Calculated properties

Q: What does r2SCAN meta-GGA give for CsCl-type GaRu (at 1.5 GPa)?
A: The phonon-limited resistivity at 300 K is 10 μΩ cm.

Task: estimate the r2SCAN meta-GGA result for orthorhombic AlYbSi [Cmcm, #63].
Answer: phonon-limited resistivity at 300 K 22 μΩ cm

Measurements on unstrained ZrN (Fm-3m) find a resistivity of 21.1 μΩ cm (298 K).
Task: estimate the r2SCAN meta-GGA result for B1 zirconium(III) nitride (-2.25% biaxial strain in the (001) plane).
Answer: phonon-limited resistivity at 300 K 13 μΩ cm

In the lab, unstrained LuH2 (cubic fluorite, Fm-3m) shows a resistivity of 9.3 μΩ cm (295 K, four-probe resistivity).
Q: What does DFT (PBEsol) give for fluorite-type LuH2 [Fm-3m] (+1.5% biaxial strain in the (001) plane)?
A: The phonon-limited resistivity at 300 K is 12 μΩ cm.

Q: What does DFT (PBEsol) give for tetragonal W2TaTi [P4mm, #99]?
A: The phonon-limited resistivity at 300 K is 17 μΩ cm.

Task: estimate the DFT (PBEsol) result for tetragonal TiSb2 (titanium diantimonide) [I4/mcm, #140] (+0.5% biaxial strain in the (001) plane) (remark: doubtful).
Answer: phonon-limited resistivity at 300 K 46 μΩ cm

Task: estimate the DFT (PBEsol) result for trigonal BV2 [P-3m1, #164] (on the lattice of CV2).
Answer: phonon-limited resistivity at 300 K 21 μΩ cm

Task: estimate the r2SCAN meta-GGA result for L12 ZnPt3.
Answer: phonon-limited resistivity at 300 K 15 μΩ cm

Q: What does r2SCAN meta-GGA give for hexagonal ZrThB4 [P6/mmm, #191]?
A: The phonon-limited resistivity at 300 K is 8 μΩ cm.

When ReO3 (Pm-3m) is measured, the resistivity is 10 μΩ cm (300 K).
Task: estimate the DFT (PBEsol) result for cubic rhenium(VI) oxide [Pm-3m, #221].
Answer: phonon-limited resistivity at 300 K 5 μΩ cm

As measured, unstrained Zn (hexagonal, P63/mmc) has a resistivity of 5.92 μΩ cm (298 K).
Q: What does r2SCAN meta-GGA give for hcp zinc metal (-1.2% biaxial strain in the (0001) plane)?
A: The phonon-limited resistivity at 300 K is 5 μΩ cm.

Q: What does DFT (PBEsol) give for trigonal AlCuAg [P3m1, #156]?
A: The phonon-limited resistivity at 300 K is 7 μΩ cm.

In the lab, unstrained NbSiAs (P4/nmm) shows a resistivity of 410 μΩ cm (300 K).
Task: estimate the DFT (PBEsol) result for tetragonal NbSiAs [P4/nmm, #129] (-3.6% biaxial strain in the (001) plane, other dimensions held) (remark: doubtful: the k-mesh, or the interpolation on it, may be too coarse).
Answer: phonon-limited resistivity at 300 K 25 μΩ cm

Experimentally, Hf (hcp, P63/mmc) has a resistivity of 35 μΩ cm (298 K).
Task: estimate the r2SCAN meta-GGA result for ω-hafnium metal.
Answer: phonon-limited resistivity at 300 K 36 μΩ cm

Q: What does r2SCAN meta-GGA give for B2 RuHf [Pm-3m, #221]?
A: The phonon-limited resistivity at 300 K is 6 μΩ cm.

Q: What does r2SCAN meta-GGA give for trigonal InPtNiSb [P3m1, #156]?
A: The phonon-limited resistivity at 300 K is 10 μΩ cm.